First-principles data

Within PBEsol, Mg3Sb2 in P-3m1 (+0.5% uniaxial strain along [0001]) (remark: without LO-TO splitting) is found to have a highest optical phonon frequency at Γ of 245 cm-1.
Within rigid-ion Morse (force field), BaMgO2 in Pnma, orthorhombic (remark: without LO-TO splitting) is found to have a highest optical phonon frequency at Γ of 715 cm-1.
NiMoO3 in R-3, rhombohedral (+1% biaxial strain in the (0001) plane) was studied in PBEsol (remark: without LO-TO splitting), where its highest optical phonon frequency at Γ equals 618 cm-1.
Within r2SCAN+rVV10, Sr5Sb3 in P6_3/mcm, hexagonal (remark: without LO-TO splitting) is found to have a highest optical phonon frequency at Γ of 161 cm-1.
LaSbO3 in R3m, rhombohedral was studied in r²SCAN (remark: without LO-TO splitting), where its highest optical phonon frequency at Γ equals 682 cm-1.
Within PET-OMat-S (machine-learned potential), Al4PAs2Sb in R3m, rhombohedral (remark: without LO-TO splitting) is found to have a highest optical phonon frequency at Γ of 410 cm-1.
HfZr2TiO8 in Cmmm, orthorhombic was studied in PET-OMAD-S (machine-learned potential) (remark: without LO-TO splitting), where its highest optical phonon frequency at Γ equals 769 cm-1.
Rb2ZnSnTe4 in I-42m, tetragonal (on the lattice of Rb2ZnGeTe4) was studied in HSE06 (remark: without LO-TO splitting), where its highest optical phonon frequency at Γ equals 207 cm-1.
Within r²SCAN, wurtzite beryllium telluride in P6_3mc, hexagonal (remark: without LO-TO splitting) is found to have a highest optical phonon frequency at Γ of 501 cm-1. In experiments on BeTe (F-43m), the highest zone-centre phonon is 461 cm⁻¹ (film, Raman scattering).
kotulskite (palladium monotelluride) in P6_3/mmc, hexagonal (+1% biaxial strain in the (0001) plane) was studied in r²SCAN (remark: without LO-TO splitting), where its highest optical phonon frequency at Γ equals 174 cm-1.
Within SevenNet-l3i5 (machine-learned potential), KHgNO3Cl2 in P6_3/mmc, hexagonal (remark: without LO-TO splitting) is found to have a highest optical phonon frequency at Γ of 1285 cm-1.
ordered Mg0.5Zn1.5Ag in P6/mmm, hexagonal was studied in HSE06 (remark: without LO-TO splitting), where its highest optical phonon frequency at Γ equals 254 cm-1.
MgCoF5 in C2/c, monoclinic was studied in r2SCAN+U (remark: without LO-TO splitting), where its highest optical phonon frequency at Γ equals 637 cm-1.
SrLaAg2Sb2 in P-3m1, trigonal (on the lattice of SrLaPd2Sb2) was studied in HSE06 (remark: without LO-TO splitting), where its highest optical phonon frequency at Γ equals 203 cm-1.
Within LDA, Na3ClBr2 in P-3m1, trigonal (remark: without LO-TO splitting) is found to have a highest optical phonon frequency at Γ of 229 cm-1.
HfTiSe2Te2 in Pm, monoclinic (+1% biaxial strain in the (100) plane) was studied in r2SCAN+D3(BJ) (remark: without LO-TO splitting), where its highest optical phonon frequency at Γ equals 265 cm-1.
CuNbO3 in C2/m, monoclinic (+2% biaxial strain in the (001) plane) was studied in r²SCAN (remark: without LO-TO splitting), where its highest optical phonon frequency at Γ equals 889 cm-1.
Ba2(NO3)(OH)3 in P-62m, hexagonal was studied in r²SCAN (remark: without LO-TO splitting), where its highest optical phonon frequency at Γ equals 3776 cm-1.
Zr3C2Si in P6_3/mmc, hexagonal was studied in PBEsol (remark: without LO-TO splitting), where its highest optical phonon frequency at Γ equals 609 cm-1.
Within LDA, Tl2Ga2Se3Te in R3m, rhombohedral (remark: without LO-TO splitting) is found to have a highest optical phonon frequency at Γ of 285 cm-1.
NbS2 (niobium disulfide) in R-3m, rhombohedral (at 1 GPa) was studied in r2SCAN+D3(BJ) (remark: without LO-TO splitting), where its highest optical phonon frequency at Γ equals 406 cm-1. As measured, NbS2 (3-layer polytype, R3m) at ambient pressure has a highest zone-centre phonon of 450 cm⁻¹ (Raman spectroscopy).
Within PBEsol, WAs in I4_1md, tetragonal (on the lattice of TaAs) (remark: without LO-TO splitting) is found to have a highest optical phonon frequency at Γ of 257 cm-1.
TiNbAu in P4/nmm, tetragonal (at 4 GPa) was studied in PBEsol (remark: without LO-TO splitting), where its highest optical phonon frequency at Γ equals 257 cm-1.
Within r²SCAN, Pb4SnS5 in C2/m, monoclinic (remark: without LO-TO splitting) is found to have a highest optical phonon frequency at Γ of 220 cm-1.